Calculated properties

Within PET-MAD-S 1.6 (machine-learned potential), Ti4Ru intermetallic (P-1) is found to have a cell volume per atom of 16 A^3/atom.
Within r²SCAN, WFe (Pm-3m) is found to have an avg. imaginary dielectric constant from band-to-band transitions (800–2500 nm) of 59.9, a spectrally averaged (700–1350 nm) volume-normalised absorption of a small nanosphere in water of 4.2 μm² per μm³ and a spectrally averaged (400–700 nm) volume-normalised absorption of a small nanosphere in water of 10.8 μm² per μm³.
Within r2SCAN + spin-orbit coupling, conduction-band electrons in InGeTe3 (R-3) (remark: The undoped crystal's own electrons and holes change the coefficient by 10 μV/K or more up to 10¹⁹ per cm³ at 900 K, and the second set's often at heavier doping and lower temperature too. Those values hang on the gap, and on giving electrons and holes the same relaxation time. r2SCAN usually makes a gap too narrow. HSE06 gives these bands a gap of 0.95 eV) is found to have a Seebeck coefficient S at T = 900 K and doping concentration 1e+18 cm⁻³ of -281 μV K⁻¹, a Seebeck coefficient S at T = 900 K and doping concentration 1e+19 cm⁻³ of -441 μV K⁻¹, a Seebeck coefficient S at T = 900 K and doping concentration 1e+20 cm⁻³ of -267 μV K⁻¹ and a Seebeck coefficient S at T = 900 K and doping concentration 1e+21 cm⁻³ of -96 μV K⁻¹.
Nitrogen at the oxygen position in Sr6ZrO8 (strontium zirconium oxide) (Fm-3m) (reduced coordinates (0.21, 0, 0), position 24e) was studied in r2SCAN with HSE06 band edges (remark: further charges may be stable), where its zero-phonon transition energy for electron capture by the q = 0 defect equals 2.87 eV, its relaxation energy for electron capture in charge state 0 equals 1.10 eV, its average vibrational quantum for electron capture by a centre of charge 0 equals 46 meV, its lower-bound Huang-Rhys factor for capture of an electron by the defect with charge 0 equals 24.1, its configuration-coordinate crossing-point barrier for electron capture by the 0 charge state equals 0.71 eV and its luminescence band maximum for radiative capture of an electron by the defect with charge 0 equals 1.77 eV.
Co4Ir intermetallic (Imma) was studied in r²SCAN, where its density of states at the Fermi energy including spin-orbit interaction equals 0.68 per eV per atom and its E_coh with spin-orbit coupling equals 4.94 eV per atom.
Measurements on ZnSc2Se4 (Fd-3m) find a band gap of 1.35 eV (powder, diffuse reflectance). ZnSc2Se4 (zinc scandium selenide) (Fd-3m) (start: HSE06) was studied in G0W0@HSE06 with spin-orbit coupling, where its calculated VBM–CBM gap equals 1.6 eV.
Within r²SCAN, Y3Rh5Si2 (yttrium rhodium silicide) (P4/mbm) is found to have an unscreened Drude plasma energy of 3.96 eV, a smallest principal value of unscreened ħω_p of 1.87 eV, a lowest plasmon excitation energy of 17.06 eV, a negative of the ratio of the real to the imaginary part of the permittivity at 633 nm of 0.10, a percentage of solar radiation absorbed by an opaque slab of 44 % and a visible transmittance T_vis at a film thickness of 10 nm of 37 %.
Y3BS6 (Cmc21) was studied in r²SCAN, where its E(VB) − E(VB−1) equals 0.00 eV.
CsBrI6 (R-3m) was studied in HLE16, where its 50th-percentile optical transition energy equals 2.663 eV.
Within GGA-PBEsol, delafossite LaCuO2 (R-3m) is found to have a calculated E_g (direct) of 2.419 eV.
Within r²SCAN, Ca2(HF)2(AsF6)(HF2)2F (P4322) is found to have an average Bader volume of Ca of 11.4 Å3, an average Bader volume of As of 4.9 Å3, an average Bader volume of H of 0.9 Å3 and an average Bader volume of F of 14.6 Å3.
The (110) surface plane of type-I clathrate Ba4Si23 (terminated by half a layer of BaSi, with Si beneath) was studied in r²SCAN, where its surface energy σ equals 0.5 J m-2.
Li2Pb2S3 (C2/m) was studied in PET-OMAD-S (machine-learned potential), where its lowest zone-center optical phonon frequency (negative if imaginary) equals 43.70 cm^-1.
Pr2Zn3Ge6 (praseodymium zinc germanide) (Cmcm) was studied in r²SCAN, where its incompressibility equals 80 GPa.
Ba3GaO (barium gallium oxide) (Pm-3m) was studied in r2SCAN+rVV10, where its cell volume per atom equals 31 A^3/atom.
Within r2SCAN + spin-orbit coupling, CuSc5S8 (F-43m) (remark: The undoped crystal's own electrons and holes change the coefficient by 10 μV/K or more up to 10¹⁸ per cm³ at 900 K, and the second set's often at heavier doping and lower temperature too. Those values hang on the gap, and on giving electrons and holes the same relaxation time. r2SCAN usually makes a gap too narrow. HSE06 gives these bands a gap of 2.09 eV) is found to have a S_undoped(600 K) with DOS scattering of -1008 μV K⁻¹ and a S_undoped(900 K) with DOS scattering of -695 μV K⁻¹.
Within r²SCAN, Sc4PdZn3 intermetallic (Im-3m) is found to have a calculated VBM–CBM gap of 0.0 eV.
BaPtSn intermetallic (P2_13) was studied in LAK (remark: doubtful: it includes the strain energy of another functional's geometry), where its formation energy equals -0.9 eV per atom.
A neutral zinc vacancy defect in CdZn3S4 (cadmium zinc sulfide) (P-43m) (Zn-rich conditions) was studied in r²SCAN, where its formation energy E_f equals 4.6 eV.
CaY2BiO6 (calcium yttrium bismuth oxide) (R3) was studied in r²SCAN, where its net magnetic moment μ equals 0.0 μB/atom.
Within r²SCAN, CaSiAs2 (I-42d) is found to have a lowest zone-center optical phonon frequency (negative if imaginary) of 50.78 cm^-1.
LaCuSnS3 (lanthanum copper tin sulfide) (P2_1/m) was studied in r²SCAN, where its B/G equals 2.04, its speed of sound (longitudinal) equals 4.08 km s⁻¹, its shear-wave speed c_s equals 2.22 km s⁻¹, its v_m equals 2.48 km s⁻¹, its θ_Debye equals 256 K and its minimal lattice thermal conductivity (k_min) equals 0.57 W/m·K.
Ag2PdPt3S8 (silver palladium platinum sulfide) (P2/m) was studied in r²SCAN, where its elastic tensor component C11 equals 132 GPa, its elastic tensor component C12 equals 62.6 GPa, its elastic tensor component C13 equals 63.9 GPa, its elastic tensor component C22 equals 155 GPa, its elastic tensor component C23 equals 64.2 GPa and its elastic tensor component C33 equals 128 GPa.
Within r²SCAN, YTi2Ni9 intermetallic (P4/mmm) is found to have a plasma energy ħω_p of 2.81 eV, a r.m.s. Fermi speed of 2.76 ×10⁵ m/s, a ρ_0λ product of 24.0 ×10⁻¹⁶ Ω m², a ħω_p,min of 2.54 eV, a max. plasma freq. of 2.93 eV and a ρ × λ (best axis) of 23.5 ×10⁻¹⁶ Ω m².